Calculated properties

delafossite CuGaO2
functional: r2SCAN meta-GGA
mean linear expansion coefficient α at 300 K: 6.416 ×10⁻⁶ K⁻¹
linear thermal expansion coefficient perpendicular to the c axis at 300 K: 8.551 ×10⁻⁶ K⁻¹
linear thermal expansion coefficient parallel to the c axis at 300 K: 2.147 ×10⁻⁶ K⁻¹
Grüneisen parameter at 300 K: 1.102
heat capacity at 300 K under constant pressure: 77.04 J/(mol K)
absolute entropy at 298.15 K: 80.52 J/(mol K)
measured: standard entropy = 83.3 J/(mol K) (298 K)

lonsdaleite (C) (P6_3/mmc)
functional: DFT (PBEsol)
mean linear expansion coefficient α at 300 K: 1.033 ×10⁻⁶ K⁻¹
Grüneisen parameter at 300 K: 0.753
heat capacity at 300 K under constant pressure: 6.319 J/(mol K)
absolute entropy at 298.15 K: 2.433 J/(mol K)
measured: C (Fd-3m): linear thermal expansion coefficient = 1 10⁻⁶/K (293 K, selected literature value); C (diamond, Fd-3m): Grüneisen parameter = 1.1 (293 K, from expansion); C (hexagonal (α), P63/mmc): standard entropy = 6 J/(mol K); C (phase not stated): heat capacity = 8.53 J/(mol K)